Y2MgF8 in C2/m by r2SCAN => bulk/shear modulus ratio 2.27, v_l 6.07 km/s, shear wave velocity 3.20 km/s, v_m 3.57 km/s, Debye temperature 454 K, minimum phonon thermal conductivity 1.3 W/(m·K)
Pb2EuI6 in R-3m, no. 166 by r2SCAN+rVV10 => bulk/shear modulus ratio 2.02, v_l 2.00 km/s, shear wave velocity 1.10 km/s, v_m 1.22 km/s, Debye temperature 104 K, minimum phonon thermal conductivity 0.19 W/(m·K)
gallium oxide (Ga2O3) in R3m, no. 160 by r2SCAN => bulk/shear modulus ratio 2.62, v_l 7.29 km/s, shear wave velocity 3.66 km/s, v_m 4.11 km/s, Debye temperature 564 K, minimum phonon thermal conductivity 1.7 W/(m·K) [measured: Ga2O3 (C2/m): Debye temperature = 562 K (single crystal, from elastic constants measured by resonant ultrasound spectroscopy)]
CrHfNbO6 in P42nm, no. 102 by r2SCAN+U => bulk/shear modulus ratio 2.09, v_l 7.37 km/s, shear wave velocity 3.99 km/s, v_m 4.45 km/s, Debye temperature 588 K, minimum phonon thermal conductivity 1.7 W/(m·K)
CaCoP in P4/nmm, no. 129 by r2SCAN+rVV10 (remark: metallic, and in good metals electrons carry most of the heat) => bulk/shear modulus ratio 1.11, v_l 4.79 km/s, shear wave velocity 3.07 km/s, v_m 3.37 km/s, Debye temperature 378 K, minimum phonon thermal conductivity 0.86 W/(m·K)
HoCuPb in P63/mmc by r2SCAN (remark: metallic, and in good metals electrons carry most of the heat) => bulk/shear modulus ratio 1.86, v_l 3.50 km/s, shear wave velocity 1.96 km/s, v_m 2.18 km/s, Debye temperature 231 K, minimum phonon thermal conductivity 0.52 W/(m·K)
KSbP2S6 in P21, no. 4 by r2SCAN => bulk/shear modulus ratio 1.71, v_l 3.13 km/s, shear wave velocity 1.79 km/s, v_m 1.99 km/s, Debye temperature 201 K, minimum phonon thermal conductivity 0.43 W/(m·K)
Ag2C2O5 in P1 by r2SCAN => bulk/shear modulus ratio 4.63, v_l 3.50 km/s, shear wave velocity 1.43 km/s, v_m 1.62 km/s, Debye temperature 210 K, minimum phonon thermal conductivity 0.67 W/(m·K)